Simulation summary

Ag2 Mg1 Sn1 in Fm-3m | r2SCAN | average volume per atom 19.5 Å³/atom
molybdenum, under biaxial strain of +0.8% in the (001) plane | spline MEAM (force field) | average volume per atom 16.1 Å³/atom [measured: unstrained Mo (Im-3m): volume = 15.57 Å³/atom (diffraction)]